Calculated properties

tetragonal CaPt$_2$ZnSi [P4/nmm] was studied in DFT (r2SCAN), where its volume equals 17.8 Å³/atom. monoclinic PS$_2$ [C2] was studied in optPBE-vdW, where its volume equals 24.4 Å³/atom. Within r2SCAN+rVV10, triclinic AgOsOCl$_4$ [P-1] is found to have a volume of 21.9 Å³/atom. tetragonal HgAg$_2$SiTe$_4$ [I-42m] was studied in DFT (PBEsol), where its volume equals 30.6 Å³/atom. tetragonal ZnCoS$_2$ [P-4m2] was studied in DFT (PBEsol), where its volume equals 17.5 Å³/atom. tetragonal CoGaAl$_2$ [P4$_2$/mnm] was studied in DFT (r2SCAN), where its volume equals 15.0 Å³/atom. Within r2SCAN+rVV10, orthorhombic sulphur dichloride [P2$_1$2$_1$2$_1$] is found to have a volume of 25.2 Å³/atom. Within DFT (PBEsol), monoclinic IrPt$_2$B$_2$ [C2/m] is found to have a volume of 11.9 Å³/atom. monoclinic AgBrCl [P2$_1$/m] (+1% uniaxial deformation along [010]) was studied in GFN1-xTB (tight binding) (remark: doubtful: it relaxed to a cell whose proportions differ from the given one's by over 8%), where its volume equals 25.7 Å³/atom. Within PET-OMAD-S (machine-learned potential), cubic MgLa$_2$Al [Fm-3m] is found to have a volume of 27.6 Å³/atom. rhombohedral Mg$_2$Hf$_2$Pt$_3$ [R-3m] was studied in DFT (r2SCAN), where its volume equals 18.9 Å³/atom. monoclinic NiSe$_2$O$_7$ [P2$_1$] was studied in r2SCAN+U+rVV10, where its volume equals 13.9 Å³/atom. MgZn2F6 [P-31m] was studied in SevenNet-l3i5+D3(BJ) (machine-learned potential), where its volume equals 11.4 Å³/atom. Within r2SCAN+D3(BJ), monoclinic HfZrTi$_2$S$_4$Se$_4$ [C2/m] is found to have a volume of 22.2 Å³/atom. tetragonal LaCuZnGa$_2$ [I-4m2] was studied in DFT (PBEsol), where its volume equals 18.4 Å³/atom. Within DFT (PBEsol), tetragonal LuPtC$_2$ [P4/nmm] is found to have a volume of 12.6 Å³/atom. La5Ru2Ir [I4/mcm] was studied in DFT (r2SCAN), where its volume equals 26.0 Å³/atom. Within hybrid DFT (HSE06), monoclinic barium bismuth oxide [C2/m] (at 12 gigapascals) is found to have a volume of 15.1 Å³/atom. Measurements on BaBiO3 (C2/m) at ambient pressure find a volume of 16.51 Å³/atom (diffraction). Within r2SCAN+rVV10, monoclinic RbBi$_2$VO$_6$ [Cc] is found to have a volume of 16.9 Å³/atom. Within DFT-LDA, cubic CaMg$_3$Te$_4$ [Pm-3m] is found to have a volume of 26.4 Å³/atom. Po [R-3m] was studied in PET-MAD-S 1.6 (machine-learned potential), where its volume equals 36.8 Å³/atom. Experimentally, it has a volume of 36.61 Å³/atom (diffraction). monoclinic MgCd$_4$Te$_3$S$_2$ [Cm] was studied in PET-OMat-S (machine-learned potential), where its volume equals 31.5 Å³/atom. monoclinic Ag$_2$HgSiTe$_2$Se$_2$ [C2] was studied in r2SCANh, where its volume equals 28.3 Å³/atom. La3GaTe6 [Cmc21] was studied in r2SCAN+rVV10, where its volume equals 35.8 Å³/atom. Within LAK, trigonal LuIn$_2$GaN$_4$ [P3m1] is found to have a volume of 15.4 Å³/atom. cubic Ni$_2$CoGa [F-43m] was studied in SevenNet-l3i5 (machine-learned potential), where its volume equals 11.4 Å³/atom. cubic MgTaRu$_2$ [Fm-3m] was studied in BEEF-vdW, where its volume equals 15.5 Å³/atom. Within SevenNet-0 (machine-learned potential), rhombohedral AgIn$_2$H$_7$ [R-3m] is found to have a volume of 10.3 Å³/atom. Within revTPSS, rock salt hafnium mononitride [Fm-3m] (+2.4% uniaxial deformation along [111]) is found to have a volume of 11.6 Å³/atom. Experimentally, unstrained HfN (Fm-3m) has a volume of 11.53 Å³/atom (diffraction). Ag2Cd2In2TeSe5 [P1] was studied in HISS+SOC, where its volume equals 29.0 Å³/atom. Within hybrid DFT (HSE06), rhombohedral calcium zirconium oxide [R3c] is found to have a volume of 13.2 Å³/atom. In experiments on CaZrO3 (Pm-3m), the volume is 12.99 Å³/atom (diffraction). Within DFT (PBEsol), Ba3Lu4O9 [R3] (-1.2% biaxial strain in the (10-10) plane) is found to have a volume of 15.6 Å³/atom. When unstrained Ba3Lu4O9 (R3) is measured, the volume is 16.24 Å³/atom (diffraction).